Simulation summary

Na4Pd2O (I4/mmm, no. 139)
functional: phonons alone in r²SCAN, at 300 K
electronic mean free path ℓ at room temperature from r²SCAN, with any spin–orbit coupling correction included: 23.2 nm
r2SCAN electron-phonon resistivity at room temperature, SOC-corrected where applicable: 9.40 micro-ohm cm

A7 P (R-3m, no. 166)
functional: phonons alone in r²SCAN, at 300 K
electronic mean free path ℓ at room temperature from r²SCAN, with any spin–orbit coupling correction included: 14.7 nm
r2SCAN electron-phonon resistivity at room temperature, SOC-corrected where applicable: 39.29 micro-ohm cm

NbCuGa (Amm2)
functional: phonons alone in r²SCAN, at 300 K
electronic mean free path ℓ at room temperature from r²SCAN, with any spin–orbit coupling correction included: 7.8 nm
r2SCAN electron-phonon resistivity at room temperature, SOC-corrected where applicable: 33.40 micro-ohm cm

La2SbO (P4/nmm, no. 129)
functional: the Boltzmann equation for a metal (on r²SCAN's electron-phonon coupling, with PBEsol's spin-orbit correction)
electronic mean free path ℓ at room temperature from r²SCAN, with any spin–orbit coupling correction included: 5.2 nm
phonon contribution to the electrical resistivity at room temperature: 46.94 micro-ohm cm
r2SCAN square-wire resistivity ρ (w = 8 nm, T = 300 K, any SOC correction included): 44.3 micro-ohm cm
Drude momentum relaxation time of electrons at room temperature in r2SCAN, with any spin-orbit coupling correction included: 10.1 fs
maximum-to-minimum directional resistivity ratio from r2SCAN with any spin-orbit coupling correction: 7.97
electrical resistivity due to phonon scattering at room temperature in the direction of highest conductivity (r²SCAN plus any spin-orbit coupling correction): 33.25 micro-ohm cm

La3Cu4Ga4 (Immm, no. 71)
functional: phonons alone in r²SCAN, at 300 K
electronic mean free path ℓ at room temperature from r²SCAN, with any spin–orbit coupling correction included: 2.0 nm
r2SCAN electron-phonon resistivity at room temperature, SOC-corrected where applicable: 82.27 micro-ohm cm

Zr3GaN (Cmcm)
functional: phonons alone in r²SCAN, at 300 K
electronic mean free path ℓ at room temperature from r²SCAN, with any spin–orbit coupling correction included: 4.7 nm
phonon contribution to the electrical resistivity at room temperature: 33.33 micro-ohm cm

inverse perovskite Sc3AlN
functional: phonons alone in r²SCAN, at 300 K
electronic mean free path ℓ at room temperature from r²SCAN, with any spin–orbit coupling correction included: 8.8 nm
phonon contribution to the electrical resistivity at room temperature: 22.53 micro-ohm cm
experiment: Sc3AlN (Pm-3m): resistivity = 41.2 μΩ cm (single crystal, film, 295 K)